{"formula": "Rb₂SnGeO₃", "sg": "R3m", "xc": "HSE06", "V/N [Å^3/atom]": 22}
{"formula": "LiSrAs", "sg": "P-6m2", "experiment": "LiSrAs (Pnma): volume = 23.13 Å³/atom (295 K, diffraction)", "xc": "r²SCAN", "V/N [Å^3/atom]": 24}